Simulation summary

Experimentally, Ti4O7 (triclinic, P-1) has a density of 4.32 g/cm³ (X-ray density). With r2SCAN+U, we obtain for Ti4O7 [P1] an energy above hull (E_hull) of 4 meV per atom and a crystal density of 4.26 g/cm^3.

With r2SCAN, we obtain for Au₄Ag₃Cu₂ [#12] a DOS at EF of 0.26 per eV per atom.

Calculations on Nb₂Tl₄S₁₁ [#2] (lattice parameters and atomic positions from r2SCAN+rVV10) with an optimally tuned hybrid with spin-orbit coupling yield a computed band gap of 2.0 eV.

With r2SCAN, we obtain for the A15 triniobium tin(211) surface (Nb termination above NbSn) a workfunction of 4.0 eV.

With PBEsol, we obtain for NiAlP [#187] (lattice parameters set to MgNiP values) a magnetic moment of 0.0 μ_B/atom.

Calculations on the AlYCO(11-20) surface [#166] (film thickness 8.6 Å) with HSEsol yield a computed band gap of 1.5 eV.

Calculations on NaGe₂N₃ [#36] with r2SCAN, static, by perturbation theory yield a maximum co-polarised NLO coefficient d in the static limit of 4.80 pm/V and a powder-averaged static SHG coefficient of 3.57 pm/V.

With HSE06, we obtain for Cl on O's site in Ba3Sn2O7 [I4/mmm] (site 4e at 0 0 0.31) a transition level ε(+1/0) measured from the VBM of 3.52 eV and a transition level ε(+1/0) measured down from the CBM of 0.02 eV.

Calculations on amorphous Ge₀.₂₁Te₀.₁₄S₀.₆₅ with r2SCAN+rVV10 (remark: a learned potential made the glass; this method failed its lab check; its conductivities tend to be low) yield a κAF at 600 K of 0.164 W/m-K.

With PBEsol+DMFT at 600 K, paramagnetic, we obtain for Ti₂CaO₄ [#63] a m*/m_DFT from DMFT of 1.51, a γ per formula unit (DMFT) of 10.9 mJ/(mol K²), an instantaneous on-site magnetic moment m_inst (DMFT) of 1.333 Bohr magnetons, a local magnetic moment at long times in dynamical mean-field theory of 0.23 Bohr magnetons and a DMFT-calculated electronic gap of the paramagnet of 0.0 eV.

Calculations on the BAs (110)/RuAl interface with r2SCAN yield a specific interfacial energy of 1.42 J m⁻².

With r2SCAN0, we obtain for a Cd substitutional on Sc (Cd_Sc) in Ni₂ScAsO₆ [#146] (1 of 4 replaced) a net magnetic moment of the simulation cell (spin only) of 1 Bohr magnetons and a largest local magnetic moment (spin contribution) of 1.767 Bohr magnetons.

Calculations on Hg2ZnCdS4 [Cm] (1 + 1 superlattice) with r2SCAN yield an electron effective mass m* of 0.09 m_e.

Calculations on Cmcm CaSO4(010) on C2/c BiVO4(010) with r2SCAN+rVV10 yield a work of separation of 0.654 J m⁻², a minimum atom–atom distance between film and substrate of 2.50 angstrom and an interface dipole barrier of -0.156 eV.

Calculations on V₃TiO₆ [#146] with HSE06 yield a computed band gap of 1.2 eV.

With sX-LDA, we obtain for Na3NpO4 [Fmmm] a magnetic moment of 0.2 μ_B/atom.

With r2SCAN+rVV10, we obtain for the cubic GaSb (100)/cubic CdSe (100) heterojunction, coincidence cell 3 a VBM of GaSb relative to CdSe of 1.09 eV.

Calculations on FeCu₂Na₃O₆ [#12] with HSE06 (remark: without scattering by spins) yield a κL along a at 300 K (HSE06, BTE) of 9.55 W/m-K, a HSE06 phonon thermal conductivity in the b direction at 300 K from Boltzmann transport theory of 15.34 W/m-K, a c-axis lattice thermal conductivity at 300 K from the Boltzmann transport equation with HSE06 of 8.91 W/m-K, an isotropic average of κl at 300 K in the absence of isotopic disorder (HSE06 Boltzmann transport calculation) of 11.98 W/m-K and a κph at 300 K along the most thermally conductive direction, from the BTE at the HSE06 level of 15.34 W/m-K.

With r2SCAN, we obtain for the TaHfC₂(10-14) surface [#166] (remark: on (10−14), O next to Hf, H to C and Hf) a dissociation barrier of adsorbed H₂O (r2SCAN) of 0.37 eV and a r2SCAN TS energy for H₂O dissociation relative to the gas-phase molecule and clean surface of -0.396 eV.

With r2SCAN, we obtain for the Si (111)/Hf₅Ga₃ interface a specific interfacial energy of -0.15 J m⁻².

With r2SCAN+rVV10 with HSE06 band edges, we obtain for the cubic PbS (100)/sodalite-type Ca₄Al₆O₁₃ (100) heterojunction a VBM of PbS relative to Ca₄Al₆O₁₃ of 2.66 eV and a CBM of PbS relative to Ca₄Al₆O₁₃ of -2.49 eV.

With r2SCANh, we obtain for CdAl16Sn7O32 [Pm] a computed Eg^SOC of 3.58 eV, a crystal density of 4.04 g/cm^3 and an energy above the convex hull of competing phases of 106 meV per atom.

With r2SCAN, we obtain for AlCu₅Y₆ [#65] a bulk resistivity times mean free path along the axis where the product is largest of 20.6 ×10⁻¹⁶ Ω m².

In experiments on CuAs2O4 (P42/mbc), the highest zone-centre phonon is 810 cm⁻¹ (micro-Raman). Calculations on trippkeite copper(II) metaarsenite with rev-vdW-DF2 (remark: without LO-TO splitting) yield a top zone-centre optical mode of 731 cm^-1.